According to r2SCAN, GaAlInP₂Sb in Cm has a mean interatomic distance between gallium and its 4 nearest neighbouring atoms of 2.493 Å and a mean interatomic distance between aluminum and its 4 nearest neighbouring atoms of 2.495 Å.

According to HSE06, Th₃Sb₃As in R3c has a calculated minimum direct band gap of 0.51 eV and a calculated E_g (with SOC) of 0.11 eV.

At the r2SCAN+rVV10 shifted to the HSE06 gap level, LiIn2S3I in Cm shows a n(0) of 2.23, an optical dielectric constant of 4.99, an index of refraction at 589 nm of 2.37, a Δn (long-wavelength limit) of 0.053, a Δn(589 nm) of 0.049 and a photon energy at which the direct absorption coefficient reaches 1 μm⁻¹ of 2.64 eV.

At the HSE06 with spin–orbit coupling level, valence-band holes in layered lithium cobaltate shows a thermopower at 300 K for a doping level of 1e+18 cm⁻³ of 783 μV/K, a thermopower at 300 K for a doping level of 1e+19 cm⁻³ of 585 μV/K, a thermopower at 300 K for a doping level of 1e+20 cm⁻³ of 386 μV/K and a thermopower at 300 K for a doping level of 1e+21 cm⁻³ of 189 μV/K.

According to PBEsol, ZrInSn intermetallic in Cmcm has a calculated band gap of 0.0 eV.

According to r2SCAN, the (001) surface of Tm3Fe4Ge4 in Immm (ending in TmGe2 over Tm) has a vacuum work function of 4.4 eV.

At the r2SCAN level, the cesium cobalt selenide CsCo₂Se₂ in I4/mmm shows a density of electronic states g(E) within roughly 0.4 eV on either side of the Fermi level of 0.543 states/eV per atom, an electron spin polarization in an energy window around E_F of -57.94 % and a highest spin magnetic moment among all atomic sites of 2.240 μ_B. In experiments on it, the ordered moment is 0.772 μB (single crystal, for Co, 10 K, single-crystal neutron diffraction).

According to r2SCAN+rVV10, Pm-3m ScPt3(100) on Pnnm CuSe2(101) has a work of separation of 2.50 J m⁻², a shortest interatomic distance across the interface of 2.40 Å and a V_CPD of -0.59 eV.

At the HSE06 with spin–orbit coupling level, valence-band holes in AlGaMgTe₃Se in P1 shows a thermopower at 300 K for a doping level of 1e+18 cm⁻³ of 479 μV/K, a thermopower at 300 K for a doping level of 1e+19 cm⁻³ of 289 μV/K, a thermopower at 300 K for a doping level of 1e+20 cm⁻³ of 144 μV/K and a thermopower at 300 K for a doping level of 1e+21 cm⁻³ of 65 μV/K.

According to LDA, Al₄NP₂As in R3m has a min. optical phonon freq. at Γ (imag. as negative) of 69.49 cm⁻¹.

According to r2SCAN, Ag2HfS3 in Cmce has a vibrational contribution to the free energy at 50 K of 29 meV per atom, a vibrational contribution to the free energy at 100 K of 22 meV per atom, a vibrational contribution to the free energy at 200 K of -2 meV per atom, a vibrational contribution to the free energy at 298 K of -37 meV per atom, a vibrational contribution to the free energy at 600 K of -186 meV per atom and a vibrational contribution to the free energy at 1000 K of -444 meV per atom.

According to HSE06 with spin–orbit coupling, n-type carriers in bismuth scandium vanadium oxide BiScV₂O₈ in P3̄m1 has a thermopower at 600 K for a doping level of 1e+18 cm⁻³ of -698 μV/K, a thermopower at 600 K for a doping level of 1e+19 cm⁻³ of -499 μV/K, a thermopower at 600 K for a doping level of 1e+20 cm⁻³ of -302 μV/K and a thermopower at 600 K for a doping level of 1e+21 cm⁻³ of -109 μV/K.

According to r2SCAN, the chromium nickel boride CrNi₂B₄ in Immm has a V/N of 8 Å^3/atom.

According to r2SCAN, the hafnium zirconium tin oxide HfZr₃Sn₄O₁₂ in P1 has a total magnetic moment per atom of 0.0 μB/atom.

At the r2SCAN level, a (100) film of Cu8Al (about 8 Å thick ({110} on the underlying cubic axes), with Ni for the outermost Cu) shows a vacuum work function of 4.5 eV.

At the r2SCAN+rVV10 level, the iron bismuth oxide FeBiO₄ in Cmmm shows a total magnetic moment per atom of 0.8 μB/atom.

At the r2SCAN level, Sm₄Si₂O₇S₃ in I4₁/amd shows a specific heat capacity at constant volume c_V (T = 298 K) of 0.351 J g⁻¹ K⁻¹.

According to r2SCAN, NiRu₄Ir intermetallic in Amm2 has a V_zz at the Ni nucleus of -2.04 ×10²¹ V/m², an asymmetry parameter η of the Ni EFG tensor of 0.00, an abs(C_Q) for Ni of 8.01 MHz and a highest ν_NQR(Ni) of 4.00 MHz.

At the r2SCAN level, the yttrium rhodium phosphide YRhP in I4₁md shows a worst-axis resistivity scaling figure of merit ρ_0 × λ of 28.5 ×10⁻¹⁶ Ω m².

According to r2SCAN+D3(BJ), VSc₃O₄Br₄ in Fmm2 (at 1.5 GPa) (remark: without LO-TO splitting) has a top zone-centre optical mode of 672 cm⁻¹.

According to r2SCAN+rVV10, Rb2BaNpTe4 in P2/m has a m_e* along b of 2.8 m_e and an effective electron mass in the a direction of 6.0 m_e.

According to r2SCAN, Ti6Al2C in Fm-3m has a mean atoms-in-molecules (AIM) charge on Ti of 0.85 e, a mean atoms-in-molecules (AIM) charge on Al of -1.38 e and a mean atoms-in-molecules (AIM) charge on C of -2.32 e.

According to HSE06 with spin–orbit coupling, electrons in BaBOF3 in P21/c has a thermopower at 900 K for a doping level of 1e+18 cm⁻³ of -575 μV/K, a thermopower at 900 K for a doping level of 1e+19 cm⁻³ of -379 μV/K, a thermopower at 900 K for a doping level of 1e+20 cm⁻³ of -200 μV/K and a thermopower at 900 K for a doping level of 1e+21 cm⁻³ of -103 μV/K.

According to PBEsol+DMFT at 600 K with a fixed double counting, paramagnetic, Sc₂Mn₃Co intermetallic in C2/m (double counting: fixed, bands: pbesol, kelvin: 600) has a gap in the paramagnetic DMFT spectral function of 0.0 eV, a long-time local moment from DMFT of 2.12 μ_B and an instantaneous local moment (DFT+DMFT) of 2.82 μ_B.

According to MACE-MPA-0 (machine-learned potential), Y₂Si₃Ge₃ in Amm2 (1 + 1 superlattice) has a V/N of 20 Å^3/atom.

At the r2SCAN level, bct Sn in I4/mmm shows a V/N of 27 Å^3/atom. When it is measured, the volume is 29.51 Å³/atom (diffraction).

At the r2SCAN+rVV10 level, a TiSi₂(001) [Fddd]/InSe(0001) [R3m] junction (remark: this method failed a lab check: work of separation) shows a work of separation of 0.51 J m⁻².

According to r2SCAN, Ir₅Pd₂ intermetallic in R3̄m has a formation enthalpy of 0.0 eV/atom.

At the r2SCAN level, the (101̄1) face of hafnium titanium carbide HfTi₂C₂ in R3̄m (a half layer of Hf termination above Ti) shows a surface energy per unit area of 3.2 J m⁻².

According to r2SCAN, MgIn₇ intermetallic in Fm3̄m has a high-energy cut-off of the phonon spectrum of 19 meV.

According to DD-RSH-CAM with spin-orbit coupling, the lutetium copper zinc selenide LuCuZnSe₃ in R3m has a calculated difference between the lowest direct and fundamental band gaps (E_dir − E_g) in DD-RSH-CAM of 0.56 eV.

According to r2SCAN, the cerium gold sulfide Ce₃AuS₆ in Cmc2₁ has a formation enthalpy of -1.8 eV/atom.